First-principles data

Compound  Space group  Case  Theory  Remark  Result  observed
WCr4  I4/m  -  MACE-MPA-0 (machine-learned potential)  -  Voigt–Reuss–Hill shear modulus 106.6 GPa; VRH Young's modulus 281.3 GPa; elastic constant C11 418.2 GPa; elastic constant C12 193.5 GPa; elastic constant C13 158.5 GPa; elastic constant C33 473.5 GPa  -
WRu5  P-62m  -  PET-OMAD-S (machine-learned potential)  -  Voigt–Reuss–Hill shear modulus 156.9 GPa; VRH Young's modulus 404.6 GPa; elastic constant C11 524.9 GPa; elastic constant C12 215.8 GPa; elastic constant C13 202.5 GPa; elastic constant C33 592.0 GPa  -
KB2AsO6  R-3  -  PBEsol  -  Voigt–Reuss–Hill shear modulus 44.23 GPa; VRH Young's modulus 109.8 GPa; elastic constant C11 231.3 GPa; elastic constant C12 36.83 GPa; elastic constant C13 34.43 GPa  -
HgZnSe2  P63mc  -  Stillinger-Weber (force field)  -  Voigt–Reuss–Hill shear modulus 22.50 GPa; VRH Young's modulus 59.88 GPa; elastic constant C11 100.4 GPa; elastic constant C12 47.19 GPa; elastic constant C13 38.57 GPa; elastic constant C33 84.49 GPa  -
Nb5WSi4  P4/mmm  -  PET-OMat-S (machine-learned potential)  -  Voigt–Reuss–Hill shear modulus 23.89 GPa; VRH Young's modulus 68.55 GPa; elastic constant C11 227.5 GPa; elastic constant C12 168.7 GPa; elastic constant C13 124.2 GPa; elastic constant C33 287.4 GPa  -
SiC  Pnnm  -  GFN1-xTB (tight binding)  -  Voigt–Reuss–Hill shear modulus 121.9 GPa; VRH Young's modulus 304.1 GPa; ν_H 0.247; isotropic aggregate V_P 11.23 km s⁻¹; transverse sound velocity v_t of the polycrystalline aggregate 6.505 km s⁻¹; Debye temperature derived from elastic moduli 950.7 K  SiC (3-layer polytype, F-43m): Debye temperature = 1110 K (calorimetric, T→0 limit from published cryogenic heat capacities); SiC (phase not stated): shear modulus = 181 GPa (sublimed, 3.157 g/cm3), Poisson's ratio = 0.17 (ceramic grade SiC-1), longitudinal speed of sound = 11400 m/s (ceramic, sintered plate, average of nine points, ultrasonic pulse-echo), transverse speed of sound = 7.2 km/s (ceramic, armour-grade tile, density 3.155 g/cm3, ultrasonic); SiC (α, P63mc): Young's modulus = 483 GPa
Ti4VMo  Amm2  -  PET-OMat-S (machine-learned potential)  doubtful: the cell is unstable against strain in DFT  Voigt–Reuss–Hill shear modulus 21.03 GPa; VRH Young's modulus 59.54 GPa; ν_H 0.415; isotropic aggregate V_P 5.020 km s⁻¹; transverse sound velocity v_t of the polycrystalline aggregate 1.909 km s⁻¹; Debye temperature derived from elastic moduli 254.7 K  -
AuCu3-type UIn3  -  -  MACE-MPA-0 (machine-learned potential)  not the ground state  Voigt–Reuss–Hill shear modulus 42.00 GPa; VRH Young's modulus 103.9 GPa; elastic constant C11 108.7 GPa; elastic constant C12 44.21 GPa; elastic constant C44 50.13 GPa; ν_H 0.236  -
Hg7Ag2  P-31m  using the Au7Ag2 cell parameters  MACE-MPA-0 (machine-learned potential)  -  Voigt–Reuss–Hill shear modulus 22.95 GPa; VRH Young's modulus 65.83 GPa; elastic constant C11 207.8 GPa; elastic constant C12 154.0 GPa; elastic constant C13 142.6 GPa; elastic constant C33 210.4 GPa  -
La4ScGa3O12  P-1  -  PET-OMat-S (machine-learned potential)  -  Voigt–Reuss–Hill shear modulus 75.49 GPa; VRH Young's modulus 194.8 GPa; ν_H 0.290; isotropic aggregate V_P 6.221 km s⁻¹; transverse sound velocity v_t of the polycrystalline aggregate 3.383 km s⁻¹; Debye temperature derived from elastic moduli 482.7 K  -
Zr3Nb3C4  C2  -  PET-OMAD-S (machine-learned potential)  -  Voigt–Reuss–Hill shear modulus 116.5 GPa; VRH Young's modulus 295.8 GPa; ν_H 0.269; isotropic aggregate V_P 7.146 km s⁻¹; transverse sound velocity v_t of the polycrystalline aggregate 4.015 km s⁻¹; Debye temperature derived from elastic moduli 554.6 K  -
HfCuPb  P63/mmc  -  PET-OMat-S (machine-learned potential)  -  Voigt–Reuss–Hill shear modulus 36.79 GPa; VRH Young's modulus 98.40 GPa; elastic constant C11 140.0 GPa; elastic constant C12 90.07 GPa; elastic constant C13 75.51 GPa; elastic constant C33 145.2 GPa  -